First ionisation energy
- Rh: 720 kJ/mol
- Pd: 804 kJ/mol
- Ag: 731 kJ/mol
- Cd: 868 kJ/mol
- In: 558 kJ/mol
- Sn: 709 kJ/mol